DFT results

AgMoNaO₄ (Pnma)
functional: r2SCAN
nearest-neighbour bond length d(Mo–O): 1.77 Å
nearest-neighbour bond length d(Ag–O): 2.28 Å
nearest-neighbour bond length d(Na–O): 2.31 Å

LaNiSiN (P4/nmm)
functional: r2SCAN
remark: metallic, and in good metals electrons carry most of the heat
electronic thermal conductivity from the Wiedemann–Franz law at 300 K: 35 W/(m·K)
ratio of bulk modulus to shear modulus: 2.04
speed of sound (longitudinal): 6.12 km/s
shear wave velocity: 3.33 km/s
mean sound velocity vm: 3.72 km/s
Debye temperature θD: 446 K
κ_min: 1.2 W/(m·K)

CdC₁₀N₂H₈I₂ (Cmmm)
functional: r²SCAN+rVV10 and r²SCAN
frequency of the strongest IR mode: 1639 cm-1
absolute infrared intensity of the most intense band: 352 km/mol
sum of IR intensities: 1684 km/mol
highest polar longitudinal optical phonon frequency: 3205 cm-1

HfNiSc (Pnma)
functional: r2SCAN
principal EFG component Vzz at the Sc site: -1.40 ×10²¹ V/m²
Sc quadrupolar asymmetry parameter ηQ: 0.10
size of the Sc NMR quadrupolar coupling CQ: 7.44 MHz
frequency of the uppermost Sc NQR line: 1.59 MHz
principal EFG component Vzz at the Hf site: 12.3 ×10²¹ V/m²
Hf quadrupolar asymmetry parameter ηQ: 0.04

ullmannite (NiSSb)
functional: HSE06
theoretical fundamental gap including spin–orbit effects: 0.00 eV
measured: band gap = 0 eV (metallic, no gap)

La2TiS5 (Pnma)
functional: r2SCAN
bulk modulus B0: 88 GPa

Fe₂Sc₂Zr₃ (C2/m), absolute temperature 300 K
functional: r2SCAN
median heat-carrier MFP: 15 nm
κ-weighted median phonon speed: 2.1 km/s
median phonon scattering time for heat-carrying modes: 7.1 ps

crystalline ZrC on amorphous HfSiO4 with 7 O/nm² between them
functional: r²SCAN with HSE06 band edges
remark: a learned potential made the glass; doubtful
p-type barrier height: 4.719 eV